{"compound": "Ta2AuZn", "space_group": "Cmm2", "method": "r2SCAN", "volume [Å³/atom]": 16.8}
{"compound": "Kurrol's salt (sodium metaphosphate)", "space_group": "P21/c", "method": "r2SCAN", "volume [Å³/atom]": 12.8, "measured": "volume 13.12 Å³/atom (diffraction)"}
{"compound": "CaSiP2", "space_group": "P41212", "method": "r2SCAN", "volume [Å³/atom]": 21.2}
{"compound": "BaSn2O3", "space_group": "Pnna", "method": "r2SCAN", "volume [Å³/atom]": 20.9}
{"compound": "Sn3C3Si2", "space_group": "P3m1", "method": "SCAN+rVV10", "volume [Å³/atom]": 16.7}
{"compound": "ZnCdGeSe4", "space_group": "I-4", "method": "r2SCAN", "volume [Å³/atom]": 26.6}
{"compound": "Ta4NbW", "space_group": "P4/mmm", "method": "r2SCAN", "volume [Å³/atom]": 17.6}
{"compound": "TiNb2Si2C5", "space_group": "P3m1", "method": "vdW-DF2", "volume [Å³/atom]": 13.2}
{"compound": "ordered CaAl0.75Ga0.25AsO", "space_group": "Cm", "method": "PBEsol", "volume [Å³/atom]": 18.4}
{"compound": "half-Heusler YNiBi", "system": "biaxial ε∥ = +1%, (001) plane", "method": "optB88-vdW", "volume [Å³/atom]": 23.0}
{"compound": "NiSeTe", "space_group": "P213", "method": "PBEsol", "volume [Å³/atom]": 18.7}
{"compound": "α-strontium phosphate", "space_group": "R-3m", "method": "HSE06", "volume [Å³/atom]": 12.9, "measured": "volume 12.69 Å³/atom (diffraction)"}
{"compound": "Co2MnSn", "space_group": "P4/mmm", "method": "r2SCAN", "volume [Å³/atom]": 13.3, "measured": "Co2MnSn (Fm-3m): volume 13.57 Å³/atom (diffraction)"}
{"compound": "Au4AgGa", "space_group": "Cmmm", "method": "HSE06", "volume [Å³/atom]": 17.3}
{"compound": "ordered AgIn0.5Al0.5Se2", "space_group": "I-4", "method": "HSE06+D3", "volume [Å³/atom]": 25.2}
{"compound": "ordered KNaBa0.5Sr0.5O2", "space_group": "P-3m1", "method": "r2SCAN", "volume [Å³/atom]": 18.6}